First-principles data

crystal	space group	system	theory	result	measured
AuAgSr4N2	Amm2, #38	-	HSE06	computed band gap with spin-orbit coupling 0.00 eV	-
TiTeS	C2/m, #12	-	r²SCAN+rVV10	computed band gap with spin-orbit coupling 0.00 eV	-
La2AuO2	I4/mmm	-	r2SCAN	computed band gap with spin-orbit coupling 0.00 eV	-
NiCd2O4	P4_122, #91	temperature: 600, carriers: holes, doping: 19	r²SCAN+U	computed band gap with spin-orbit coupling 1.06 eV	-
Bi2ZnBa	P4/nmm, #129	-	r²SCAN+rVV10	computed band gap with spin-orbit coupling 0.00 eV	Bi2ZnBa (I4/mmm): band gap 0 eV (a metal, no gap)
OsCeGeH2	Cmcm, #63	-	r2SCAN	computed band gap with spin-orbit coupling 0.00 eV	-
In2AuBa6N	P2_1/c, #14	-	r2SCAN	computed band gap with spin-orbit coupling 0.00 eV	-
Lu2Ti0.2Sn1.8O7	Fd-3m, #227	random alloy	HSE06	computed band gap with spin-orbit coupling 4.62 eV; computed gap bowing -2.36 eV	-
Ta3ZrMg4N8	R-3m, #166	-	r2SCAN	computed band gap with spin-orbit coupling 0.00 eV	-
InIr4Se8	F-43m	-	r2SCAN	computed band gap with spin-orbit coupling 0.00 eV	-
ordered La3AsTe1.5S0.5	C2/m, #12	-	HSE06	computed band gap with spin-orbit coupling 0.00 eV	-
Pt9PdZr2	P4/mmm, #123	-	r2SCAN	computed band gap with spin-orbit coupling 0.00 eV	-
SnAcH	Cmcm, #63	-	HSE06	computed band gap with spin-orbit coupling 0.00 eV	-
Y8As3PTe4	R-3m, #166	-	r²SCAN+rVV10	computed band gap with spin-orbit coupling 0.00 eV	-
TaTeS	P2_1/m, #11	-	r²SCAN+rVV10	computed band gap with spin-orbit coupling 0.00 eV	-
TiIr	P4/mmm	-	r2SCAN	computed band gap with spin-orbit coupling 0.00 eV	TiIr (phase not stated): band gap 0 eV (a metal, no gap)
BiSr2F8	Immm, #71	-	r2SCAN	computed band gap with spin-orbit coupling 0.00 eV	-
Cu1.5Ag1.5PSe4	Pmn2_1, #31	random alloy	HSE06	computed band gap with spin-orbit coupling 1.14 eV	-
V2RuIr	Immm	-	r2SCAN	computed band gap with spin-orbit coupling 0.00 eV	-
SnBa2TeS5	Cmc2_1, #36	-	HSE06	computed band gap with spin-orbit coupling 0.00 eV	-
InV8Ta3	P3m1, #156	-	r2SCAN	computed band gap with spin-orbit coupling 0.00 eV	-
GeTeSe	Immm, #71	-	HSE06	computed band gap with spin-orbit coupling 0.00 eV	-
Rb3K4NaBr8	R-3m	-	HSE06	computed band gap with spin-orbit coupling 5.29 eV	-
In6Au3Sr	P2_1/m, #11	-	r2SCAN	computed band gap with spin-orbit coupling 0.00 eV	-
AuBa2Sb2	C2/m, #12	-	HSE06	computed band gap with spin-orbit coupling 0.00 eV	-
Ga1.5Al0.5Se3	Cc	random alloy	HSE06	computed band gap with spin-orbit coupling 2.26 eV; computed gap bowing 0.32 eV	-
AuPt3Si6	R-3m, #166	-	r2SCAN	computed band gap with spin-orbit coupling 0.00 eV	-
PtY8Te4S3	R-3m, #166	-	r²SCAN+rVV10	computed band gap with spin-orbit coupling 0.00 eV	-
Sr3Ca4Sn3N2	Cmmm	-	HSE06	computed band gap with spin-orbit coupling 0.00 eV	-
Sr(In0.875Y0.125)2O4	Pnma, #62	random alloy	HSE06	computed band gap with spin-orbit coupling 3.69 eV; computed least direct gap 3.85 eV	-
ordered PdTe1.6Se0.4	Cm, #8	-	HSE06	computed band gap with spin-orbit coupling 0.00 eV	-
GaAu8Y2	Immm, #71	-	r2SCAN	computed band gap with spin-orbit coupling 0.00 eV	-